Simulation summary

| Compound | Space group | Case | experimental value | Method | Volume [Å³/atom] |
|---|---|---|---|---|---|
| LiMoOsGa | F-43m | - | - | PET-MAD-S 1.6 (machine-learned potential) | 13.8 |
| AgMnS2 | P-1 | - | - | DFT-r2SCAN | 18.7 |
| U$_4$Ir$_4$TlIn | P4/m | biaxial ε$_∥$ = +2.25%, (001) plane | - | CHGNet 0.3.0 (machine-learned potential) | 21.4 |
| BaAu2Zn5 | Immm | - | - | DFT-r2SCAN | 20.1 |
| Ba$_3$Ag$_2$Au$_3$ | Cmcm | - | - | DFT-r2SCAN | 30.2 |
| YPtB$_4$ | I4/mmm | - | - | DFT-r2SCAN | 11.1 |
| YNi | Pm$\bar{3}$m | - | YNi (Pnma): volume 20.34 Å³/atom (diffraction) | DFT-r2SCAN | 19.1 |
| CaGdSc$_4$O$_8$ | Pmn2$_1$ | - | - | DFT-r2SCAN | 11.8 |
| Ca$_2$Ag$_6$Sn | C2/m | - | - | DFT-r2SCAN | 21.7 |
| BePb$_3$S$_4$ | C2/m | - | - | DFT-r2SCAN | 26.2 |
| Sr3In2O5Se | P4/mmm | - | - | SevenNet-0 (machine-learned potential) | 18.1 |
| CeMn2SnO6 | R3 | - | - | r2SCAN+U | 12.8 |